DFT results

Task: estimate the r²SCAN+rVV10 shifted to the HSE06 gap result for RbAuSeS2 in C2/c, no. 15.
Answer: refractive index in the long-wavelength limit 2.41, optical permittivity ε_opt 5.82, index of refraction at 589 nm 2.64, long-wavelength birefringence 0.408, birefringence at 589 nm 0.575 and lowest photon energy with direct absorption coefficient α_dir ≥ 1 μm⁻¹ 2.61 eV

Q: What does r²SCAN+rVV10 give for Sr2GaO3Br in P4/nmm, no. 129?
A: The absolute value of the nuclear quadrupole coupling constant of bromine is 15.7 MHz and the highest ν_NQR(Br) is 7.84 MHz.

Task: estimate the HISS result for D03 triiron silicide.
Answer: density of states N(E) averaged over approximately EF ± 0.2 eV 0.656 states/eV per atom, spin polarisation in the vicinity of the Fermi level -69.23 % and maximum local spin moment 3.051 μB
Experiment gives it an ordered moment of 1.35 μB (DO3 ordered, for Fe, polarized neutron diffraction).

Task: estimate the DFT (r2SCAN) result for YCu2Si2 in I4/mmm, no. 139.
Answer: 11 component of the elastic stiffness tensor in Voigt notation 226 GPa, 12 component of the elastic stiffness tensor in Voigt notation 55.0 GPa, 13 component of the elastic stiffness tensor in Voigt notation 86.3 GPa, 33 component of the elastic stiffness tensor in Voigt notation 219 GPa, 44 component of the elastic stiffness tensor in Voigt notation 95.1 GPa and 66 component of the elastic stiffness tensor in Voigt notation 66.5 GPa

Q: What does DFT (r2SCAN) give for Pb2MgTeO6(111) in Fm-3m, no. 225 (terminated by half a layer of Mg over PbO3)?
A: The displacement of surface magnesium atoms away from the middle of the slab is -0.60 Å.

Task: estimate the DD-PBE0+SOC result for Pb3SeTe2 in Immm, no. 71 (cell parameters taken from Ba3SeTe2).
Answer: calculated direct gap Eg,dir 0.389 eV

Task: estimate the r²SCAN+SOC result for WMo3Se8 in P-6m2 (remark: The undoped crystal's own electrons and holes change the coefficient by 10 μV/K or more up to 10¹⁸ per cm³ at 900 K, and the second set's often at heavier doping and lower temperature too. Those values hang on the gap, and on giving electrons and holes the same relaxation time. r2SCAN usually makes a gap too narrow).
Answer: 600 K conductivity-to-relaxation-time ratio (undoped) 0.00074 ×10¹⁸ per Ω m s and 900 K conductivity-to-relaxation-time ratio (undoped) 0.030 ×10¹⁸ per Ω m s

Task: estimate the r²SCANh result for Bi2Sc4O9 in P1, no. 1.
Answer: optical permittivity ε_opt 4.30, lowest zone-center optical phonon frequency 69 cm^-1 and wavenumber of the highest vibrational mode at the Brillouin zone center with TO–LO splitting 733 cm^-1